DFT results

Task: estimate the HSE06 result for the (30-2) surface of Tl2PbGeS4 (P21/c) (ending in TlPbGeS3 over TlS, from the bulk band edges).
Answer: surface ionization potential (IP) 5.79 eV

Task: estimate the r2SCAN result for SrCu2Al (P63/mmc, No. 194).
Answer: unscreened free-electron (Drude) plasma energy 5.71 eV, lowest unscreened intraband plasma energy over electric-field directions 2.77 eV, energy of the lowest plasmon mode 3.18 eV, transparency bandwidth above the plasmon resonance 0.00 eV, localized surface plasmon resonance quality factor −ε1/ε2 at 633 nm 1.0 and solar absorptivity of the opaque material 33 %

Task: estimate the r2SCAN result for La2Co2Zn2C (C2/m, No. 12) (remark: The state that began with all its spins parallel has lost its moments, and lies 21 meV per spin above this order in r2SCAN, which is far less than parallel spins do in the model. So its spins don't follow the model, and none of these values can be relied on).
Answer: T_ord (mean field) 340 K, magnon bandwidth 252 meV and largest spin-wave velocity 95 km/s

Q: What does r2SCAN+rVV10 give for CoC4N2H4Cl2 (Cmmm, No. 65)?
A: The hydrogen 1s occupation number per atom is 0.6, the centre of gravity of the occupied H 1s states with respect to the top of the valence band is -6.48 eV, the chlorine 3p occupation number per atom is 5.6 and the centre of gravity of the occupied Cl 3p states with respect to the top of the valence band is -2.48 eV.

Q: What does r2SCAN give for K2CrPN4 (I-4, No. 82)?
A: The magnetic polarization J is 0.10 T and the spin polarization at EF is 100 %.

Q: What does Ziman's formula (on r2SCAN's electron-phonon coupling, with PBEsol's spin-orbit correction) give for Hf4BN3 (Pm-3m) (spin-orbit: if heavy)?
A: The phonon-limited TCR at room temperature (r2SCAN, including any SOC correction) is 0.426 % per K.

Q: What does r2SCAN give for Ag(BF4)F (P4/n, No. 85)?
A: The shear modulus is 13.1 GPa, the Young's modulus (Y) is 35.1 GPa, the lateral contraction ratio ν is 0.34, the density is 4.01 g/cm3, the bulk modulus −V(∂P/∂V) is 32.1 GPa and the elastic anisotropy index Aᵁ is 11.

Q: What does LDA give for PbBi2S4 (R-3m, No. 166)?
A: The frequency of the lowest Γ-point optical mode (negative values denote imaginary frequencies) is 38.01 1/cm.

Q: What does r2SCAN shifted to the HSE06 gap give for Sm2GaSbO7 (Imma, No. 74)?
A: The real part of the refractive index for E ∥ a at 589 nm is 2.03, the n (E ∥ b, λ = 589 nm) is 2.00 and the refractive index along the c axis at 589 nm is 2.01.

Task: estimate the r2SCAN with HSE06 band edges result for the H_{i} defect in CaAlO(BO3) (Ccc2, No. 37).
Answer: (+/-) defect level above the top of the valence band 4.38 eV and (+/-) defect level below the bottom of the conduction band 2.21 eV

Q: What does r2SCAN give for BeO (F-43m, No. 216) ((001)-plane biaxial strain: -3%)?
A: The density is 3.138 g/cm3, the mean nearest-neighbor separation is 1.627 angstrom, the minimum distance from Be to its nearest neighbors is 1.627 angstrom, the largest Be–ligand distance in the first coordination shell is 1.627 angstrom and the strain perpendicular to the (001) plane is 2.444 %.
In experiments on unstrained BeO (wurtzite, P63mc), the density is 3.02 g/cm³ (ceramic, 298 K).

Task: estimate the r2SCAN+U+rVV10 shifted to the HSE06 gap result for Cs3CrBr6 (P21/c).
Answer: direct absorption onset at α = 1 μm⁻¹ 3.43 eV, computed absorption onset energy minus bandgap 0.13 eV, direct absorption onset at α = 10 μm⁻¹ 3.68 eV, direct optical absorption coefficient α at λ = 589 nm 0.00 per μm and limiting efficiency of a 0.5-micrometre-thick solar cell based on the direct absorption spectrum 1.5 %

Q: What does r2SCAN+rVV10 give for C18H4F4N4S4 (P-1)?
A: The V/N is 11.8 Å³/atom.
Measurements on it find a volume of 12.15 Å³/atom (93 K, diffraction).

Q: What does r2SCAN give for CaLu2O4 (Cmcm)?
A: The V/N is 13.3 Å³/atom.
Experimentally, CaLu2O4 (Pnma) has a volume of 13.29 Å³/atom (diffraction).

Task: estimate the r2SCAN result for Ho2Ac(OH)9 (P63/m).
Answer: density 6.00 g/cm3 and E_compound − E_competing phases 22 meV atom⁻¹

Task: estimate the HSE06 result for CrTcF6 (C2/m, No. 12).
Answer: max. abs. magnetic moment per Cr atom (within atomic spheres) 2.46 μB and max. abs. magnetic moment per Tc atom (within atomic spheres) 1.24 μB

Q: What does LDA give for Rh3NiGa2 (P-3m1, No. 164)?
A: The total magnetic moment per atom is 0.00 μB/atom.

Task: estimate the BEEF-vdW result for URuB4 (Cmmm, No. 65).
Answer: DOS within ~0.4 eV of EF 0.987 states/eV per atom

Task: estimate the r2SCAN+rVV10 result for B2 ScCu (Pm-3m).
Answer: V/N 16.8 Å³/atom
When it is measured, the volume is 17.26 Å³/atom (diffraction).

Q: What does r2SCAN give for Zn2HfF8 (C2/m, No. 12)?
A: The average Bader volume per Zn atom is 8.8 Å^3, the average Bader volume per Hf atom is 9.8 Å^3 and the average Bader volume per F atom is 13.9 Å^3.

Q: What does PBE give for SrCu2O2 (I41/amd, No. 141)?
A: The ΔEf is -1.37 eV/atom.

Task: estimate the HSE06 result for the V_{Zn} defect in inverse spinel Zn2SnO4 (Imma, No. 74) (4c position, (x, y, z) = (0.25, 0.25, 0.25)) (remark: further charges may be stable).
Answer: (0/2-) defect level above the top of the valence band 1.10 eV and (0/2-) defect level below the bottom of the conduction band 1.72 eV

Task: estimate the PBEsol result for Y4AsTe3 (Cmmm, No. 65).
Answer: bulk modulus 69 GPa

Task: estimate the WC result for Ba2Pb2As2O (I4/mmm).
Answer: DOS within ~0.2 eV of EF 0.142 states/eV per atom

Q: What does r2SCAN give for LiPrW2O8 (P-1)?
A: The ΔEf is -2.72 eV/atom.

Task: estimate the r2SCAN with HSE06 band edges result for a Sc5Sn3 contact on InAlAs2(001) (remark: this method failed its lab check).
Answer: n-type barrier height 0.46 eV and p-type barrier height 0.90 eV

Q: What does r2SCAN give for HfTi2Pd4Sb4 (I-42m, No. 121)?
A: The Ti NQCC (absolute value) is 1.61 MHz and the position of the highest-frequency peak in the titanium NQR spectrum is 0.344 MHz.

Q: What does r2SCAN give for PrPdAl (P-62m, No. 189)?
A: The color coordinate L* is 77, the a* is -2, the b* is 4 and the C* (CIELAB color) is 5.

Task: estimate the r2SCAN result for BaAu2As2 (C2/m, No. 12).
Answer: PDOS(EF) of barium 5d orbitals per eV per atom of Ba 0.12, PDOS(EF) of gold 5d orbitals per eV per atom of Au 0.050, PDOS(EF) of arsenic 4s orbitals per eV per atom of As 0.029 and PDOS(EF) of arsenic 4p orbitals per eV per atom of As 0.23

Q: What does r2SCAN give for LiAl3P2S2 (P-4m2) (temperature: 300)?
A: The lattice thermal conductivity along the c axis at room temperature (BTE, r2SCAN) is 16.82 W/mK.

Task: estimate the HSE06 result for ordered BaAuAs0.5P0.5 (P-6m2, No. 187).
Answer: computed VBM–CBM gap 0.00 eV

Q: What does r2SCAN give for Ca3Cu6Ga2 (Im-3m, No. 229)?
A: The principal EFG component Vzz at the Ca site is 2.34 ×10²¹ V/m², the asymmetry parameter η of the Ca EFG tensor is 0.00, the Ca NQCC (absolute value) is 2.31 MHz, the position of the highest-frequency peak in the calcium NQR spectrum is 0.495 MHz, the principal EFG component Vzz at the Cu site is 5.44 ×10²¹ V/m² and the asymmetry parameter η of the Cu EFG tensor is 0.03.